DFT results

F$_{7}$SrTa in P2$_{1}$/m | HSE06 | calculated band gap 7.9 eV
h-NSc | HSE06 | calculated band gap 1.4 eV; vs experiment: NSc (rock salt, Fm-3m): band gap 1.2 eV (ARPES)
S$_{2}$SeZn$_{3}$ in P3m1, P = 6 GPa | HSE06@PBE | calculated band gap 3.0 eV
NiP$_{4}$Si$_{3}$ in I$\bar{4}$2m, biaxially strained by +1% in the (001) plane | LDA | calculated band gap 0.2 eV
LiCoO2 in Fd-3m | HSE06 | calculated band gap 4.4 eV
Al$_{2}$K$_{2}$O$_{7}$Sb$_{2}$ in P$\bar{3}$m1 | HSE06 | calculated band gap 4.5 eV
As$_{5}$Sn$_{4}$Y in I4/m | r2SCAN | calculated band gap 0.0 eV
BCuS$_{3}$Zn in C222$_{1}$ | HSE06 | calculated band gap 3.0 eV
Ge5STe4 in Cm, +2.4% biaxial strain in the (001) plane | GW (G0W0 from PBE) | calculated band gap 0.5 eV
AuLi$_{3}$N$_{4}$ in P$\bar{3}$m1 | r2SCAN | calculated band gap 0.0 eV
Fe$_{2}$NaO$_{4}$ in P$\bar{1}$ | r2SCAN+U | calculated band gap 1.0 eV
Hg8Sb3O4F15 in P-1 | HSE06 | calculated band gap 3.2 eV
Al$_{2}$Hf in I4/mmm, at the lattice parameters of TiAl$_{2}$ | PW91 | calculated band gap 0.0 eV
sylvite (ClK) | HSE06@PBE | calculated band gap 6.5 eV; vs experiment: band gap 8.5 eV (rock-salt, approximate)
GaInLi$_{2}$Te$_{4}$ in I$\bar{4}$ | HSEsol | calculated band gap 2.5 eV
Na4ScO2F3 in C2/m | HSE06 | calculated band gap 5.6 eV
cubic Li$_{3}$Sb, uniaxial strain ε = -1% along [111] | revTPSS | calculated band gap 0.8 eV; vs experiment: unstrained Li3Sb (β, Fm-3m): band gap 1.25 eV
2H-S$_{2}$Sn, P = 3 GPa | HSE06@PBE | calculated band gap 1.7 eV; vs experiment: S2Sn (hexagonal, P-3m1) at ambient pressure: band gap 2.3 eV
Cl$_{3}$Li$_{6}$N in Fm$\bar{3}$m | HSE06 | calculated band gap 3.7 eV
AlCsF$_{6}$Hg$_{2}$ in Pmmm | HSE06 | calculated band gap 2.4 eV
tetragonal double perovskite GaO$_{6}$SbSr$_{2}$ | DD-r2SCANH with spin-orbit coupling | calculated band gap 4.5 eV; vs experiment: band gap 3.52 eV (powder, 295 K, diffuse reflectance)
H$_{3}$Lu in P6$_{3}$/mmc | r2SCAN+rVV10 | calculated band gap 0.0 eV
RbCuHfS3 in Cmcm | HSE06 | calculated band gap 1.6 eV; vs experiment: band gap 1.7 eV (powder, diffuse reflectance)
In$_{2}$P$_{3}$Rb$_{3}$ in P$\bar{6}$2m | r2SCAN+rVV10 | calculated band gap 0.8 eV
scheelite-type O$_{4}$PbW | HSE06 | calculated band gap 4.6 eV; vs experiment: band gap 3.9 eV (scheelite)
B2 AgLi | PBEsol | calculated band gap 0.0 eV
triclinic Cu₂ZnTcO₆ in P1̄ | r2SCAN | calculated band gap 0.0 eV
KN$_{3}$ in R$\bar{3}$m | HSE06@PBE | calculated band gap 5.4 eV
BLiO$_{4}$Sn in I$\bar{4}$ | HSE06@PBE | calculated band gap 4.6 eV
Cl$_{7}$CsEr$_{2}$ in C2 | HSE06 (remark: 4f levels left out) | calculated band gap 5.9 eV
O$_{2}$Zr, thin film exposing the (100) face, t ≈ 8 Å, outermost O atoms replaced with S | PBE0@PBE | calculated band gap 3.2 eV
GaLaO$_{5}$Sr$_{2}$ in Fmmm | r2SCAN | calculated band gap 4.0 eV